Calculated properties

BaSrMnSe3 (Cmcm) by r2SCAN+rVV10 -> formation energy per atom -1.9 eV per atom
PdIn2Se4 (P4/mcc) by r2SCAN+rVV10 -> formation energy per atom -0.6 eV per atom
vanadyl molybdate (P1) by r2SCAN+U+rVV10 -> formation energy per atom -2.1 eV per atom
Ga3AlNAs3 (Pm), -0.5% biaxial strain in the (001) plane by DFT (r2SCAN) -> a 6.178 Å, b-axis length 3.730 Å, cell length c 6.611 Å, mass density 5.177 g cm⁻³, mean nearest-neighbor separation 2.201 Å, shortest center-to-vertex distance in the As coordination polyhedron 2.354 Å
Mg11Cu2O13 (C2/m), at T = 300 K by DFT (r2SCAN) -> lattice contribution to the thermal conductivity 15 W/m·K, monoisotopic lattice thermal conductivity 16 W/m·K, lattice thermal conductivity κL for 100 nm grains 9.5 W/m·K, phononic thermal diffusivity 4.6 mm²/s, ρc_v 3.34 MJ/(m³ K), heat-capacity-weighted relative anharmonic linewidth (% of phonon frequency) 1.2
Cd5ZnSeS3Te2 (Cm), -2% biaxial strain in the (010) plane by hybrid DFT (HSE06) -> volume 28 Å³/atom
silver thiophosphate (100) covered by InGaO3(10-12), coincidence cell 2 by r2SCAN+rVV10 with HSE06 band edges -> barrier height for holes going from InGaO3 to Ag3PS4 -2.06 eV, barrier height for electrons going from Ag3PS4 to InGaO3 -1.06 eV
CuZnIn2 (Amm2) by DFT (r2SCAN) -> real part of the dielectric function at 633 nm -34, ε″(633 nm) 27
mercury(II) sulfide (Pnma) by PBEsol+D3(BJ) -> calculated lowest direct band-gap energy E_dir 2.059 eV; vs expt.: HgS (P3221): band gap = 2.0 eV
Sn2BaTe3 (Pmc2_1) by r2SCAN+rVV10 -> energy above hull (E_hull) 55 meV per atom, energy of cohesion 3.62 eV per atom, mass density 5.94 g cm⁻³, formation enthalpy with spin-orbit coupling -0.828 eV per atom
InRh2La2 (P4/mbm) by DFT (r2SCAN) -> one-dimensional rms displacement of La atoms at 298 K 0.101 Å, one-dimensional rms displacement of Rh atoms at 298 K 0.143 Å, one-dimensional rms displacement of In atoms at 298 K 0.110 Å
Ni2V3WP6O24 (P1) by r2SCAN+U -> Ni-site μ_spin magnitude (incl. SOC) 1.76 μB, V-site μ_spin magnitude (incl. SOC) 1.51 μB, W-site μ_spin magnitude (incl. SOC) 0.43 μB, total ms (with SOC) 1.04 μB per formula unit
Mn2Ga2Se5 (P-3m1) by r2SCAN+rVV10 -> shear modulus of elasticity 21.7 GPa, Young's modulus 55.4 GPa, negative ratio of transverse to axial strain 0.28, mass density 5.20 g cm⁻³, incompressibility K 39.4 GPa, universal elastic anisotropy index 0.90
In2NiSr2 (C2/m) by DFT (r2SCAN) -> imaginary part of the interband dielectric function at 3 eV 6.7, imaginary part of the interband dielectric function at 5 eV 4.0
silver hexachloroplatinate(IV) (R-3) by r2SCAN+rVV10 -> electron effective mass 2.10 m_e
GaCdCuS3 (Cm) by DFT (r2SCAN) -> K0 74 GPa